Calculations on orthorhombic Be2PH in No. 26 with r2SCAN-L yield a mean σ_iso(³¹P) of 765 ppm and a spread of ³¹P isotropic shieldings across sites of 41 ppm. Calculations on InP/Ge0.875Sn0.125 on In0.75Ga0.25P(110) with HSE06 + spin-orbit coupling yield a valence band lineup (first layer measured from the second layer) of -0.958 eV, a calculated E_g(first layer) of 1.43 eV and a calculated E_g(second layer) of 0.225 eV. With PBEsol, we obtain for rhombohedral AlRh3Ca2 in No. 166 a formation energy from the elements of -0.58 eV/atom. With r2SCAN, we obtain for FeGe2 in P4/mmm a volume of 15.3 Å3/atom. With PBEsol, we obtain for sphalerite-type cadmium selenide (biaxially strained by -1% in the (110) plane) a frequency of the lowest Γ-point optical mode (negative values denote imaginary frequencies) of 170.1 cm^-1, a lattice thermal conductivity (κ_xx + κ_yy + κ_zz)/3 at 300 K of 8.432 W/m-K and a Tr(κ_L)/3 at 300 K with zero isotopic mass variance of 8.745 W/m-K. When unstrained CdSe (P63mc) is measured, the thermal conductivity is 9 W/(m K) (295 K). With r2SCAN+SOC, we obtain for the (110) surface of ZrAu2Ga in Fm-3m (9.3 Å film) a WF of 4.70 eV. With r2SCAN+rVV10, we obtain for the NiAl(110)–WC-terminated ζ-Fe2N-structured W2C(110) interface a work of separation W_sep of 3.51 J m⁻², a work of adhesion (limited to the metal's work of cohesion) of 3.51 J m⁻², a contact angle θ of 41 ° and a metal–substrate distance of 1.48 Å. With r2SCAN, we obtain for Sc4Rh2PtZn in R-3m a wavelength of the dip in R(λ) of 460 nm and a dip reflectance of 29 %.